In the lab, TaLiO3 (R3c) shows a smallest direct gap of 4.9 eV (298 K) and a band gap of 4.53 eV (powder, diffuse reflectance). In the lab, TaLiO3 (trigonal, R3c) shows a density of 7.45 g/cm³ (single crystal, 298 K). ilmenite-type TaLiO3 (#148) was studied in PBE0, where its computed smallest direct band-gap energy Eg,dir equals 6.96 eV, its computed SOC-corrected band gap equals 6.92 eV and its D_calc equals 6.96 g/cm³. Cu3Ag5S4 (#166) was studied in HSE06, where its computed smallest direct band-gap energy Eg,dir equals 1.30 eV. Cs3(OH)3·2H2O (#38) was studied in HSE06, where its computed smallest direct band-gap energy Eg,dir equals 5.83 eV. Measurements on Na3PS4 (I-43m) find a density of 2.2 g/cm³ (cubic, approximate value). Measurements on Na3PS4 (P-421c) find a band gap of 4.05 eV (powder, UV-vis diffuse reflectance). Within HSE06, Na3PS4 (#217) is found to have a computed smallest direct band-gap energy Eg,dir of 3.46 eV, a D_calc of 2.21 g/cm³ and a decomposition energy (negative if stable) of 6 meV per atom. Within HSE06, Lu2SrSe4 (#62) is found to have a computed smallest direct band-gap energy Eg,dir of 2.17 eV. CdTl2F4 (#12) was studied in HSE06, where its computed smallest direct band-gap energy Eg,dir equals 4.14 eV. TaZrYO6 (#7) (spin-paired calculation) was studied in r2SCAN, where its computed smallest direct band-gap energy Eg,dir equals 4.20 eV. CaFeZnAs2 (P21/c) was studied in r2SCAN, where its computed smallest direct band-gap energy Eg,dir equals 0.22 eV.